1. PmCd4Zn2 in I4/mmm: DFT-r2SCAN density 8.27 g/cm3, energy above the lowest-energy combination of other phases 127 meV/atom, density of states at the Fermi level 0.42 per eV per atom
2. YMnO$_{3}$ in P2$_{1}$/m: DFT-r2SCAN density 5.72 g/cm3, energy above the lowest-energy combination of other phases 54 meV/atom, cohesive energy 6.15 eV/atom [lab value: YMnO3 (hexagonal, P63cm): density = 5.14 g/cm³ (single crystal)]
3. MgZnTe2 in I-42d: r2SCAN+rVV10 density 4.64 g/cm3, energy above the lowest-energy combination of other phases 15 meV/atom, cohesive energy 2.88 eV/atom
4. La$_{3}$Tl in Pm-3m: DFT-r2SCAN density 7.88 g/cm3, energy above the lowest-energy combination of other phases 3 meV/atom, cohesive energy 3.79 eV/atom, density of states at the Fermi level 1.13 per eV per atom
5. Y$_{2}$Bi$_{3}$O$_{6}$I$_{3}$ in Fmm2: r2SCAN+D4 density 6.84 g/cm3, energy above the lowest-energy combination of other phases 158 meV/atom
6. KMn$_{3}$O$_{4}$ in I-4: r2SCAN+U density 4.09 g/cm3, energy above the lowest-energy combination of other phases 141 meV/atom
7. Y$_{2}$PdPb in Fm-3m: DFT-PBE density 8.12 g/cm3, energy above the lowest-energy combination of other phases 105 meV/atom, cohesive energy 4.40 eV/atom, density of states at the Fermi level 0.70 per eV per atom
8. Cs$_{2}$NaBiCl$_{6}$ in Fm-3m: DFT-r2SCAN density 3.689 g/cm3, nearest-neighbor distance averaged over all atoms 2.931 Å, cell length a 10.86 Å, mean distance between the sodium site and the 6 closest atoms 2.727 Å [lab value: a = 10.839 Å (cubic double perovskite, single crystal, 300 K, X-ray diffraction)]
9. ThCuP$_{2}$ in P4/nmm: DFT-r2SCAN density 8.06 g/cm3, energy above the lowest-energy combination of other phases 63 meV/atom, cohesive energy 5.14 eV/atom, density of states at the Fermi level 0.19 per eV per atom
10. Li$_{2}$V(PO$_{4}$)F$_{2}$ in C2: DFT-r2SCAN density 3.35 g/cm3, energy above the lowest-energy combination of other phases 11 meV/atom, cohesive energy 5.23 eV/atom
11. PdTlPbBi in Cmc2$_{1}$: r2SCAN+rVV10 density 11.89 g/cm3, energy above the lowest-energy combination of other phases 11 meV/atom, cohesive energy 3.27 eV/atom, density of states at the Fermi level 0.41 per eV per atom
12. Cs$_{3}$VO$_{4}$ in I-42m: DFT-PBE density 4.25 g/cm3, energy above the lowest-energy combination of other phases 19 meV/atom, cohesive energy 4.61 eV/atom
13. NASICON-type NaZr$_{2}$(AsO$_{4}$)$_{3}$: DFT-r2SCAN density 3.66 g/cm3, energy above the lowest-energy combination of other phases -33 meV/atom, cohesive energy 5.33 eV/atom
14. double perovskite Ba$_{2}$CaMoO$_{6}$: DFT-PBE density 5.58 g/cm3, energy above the lowest-energy combination of other phases -47 meV/atom, cohesive energy 5.76 eV/atom
15. Cd2B2O5 in Pc: DFT-r2SCAN density 5.31 g/cm3, energy above the lowest-energy combination of other phases 6 meV/atom, cohesive energy 5.24 eV/atom
16. VF$_{4}$ in I4$_{1}$md: r2SCAN+U+rVV10 density 3.52 g/cm3, energy above the lowest-energy combination of other phases 16 meV/atom [lab value: VF4 (hexagonal): density = 3150 kg/m³, or 3.15 g/cm³]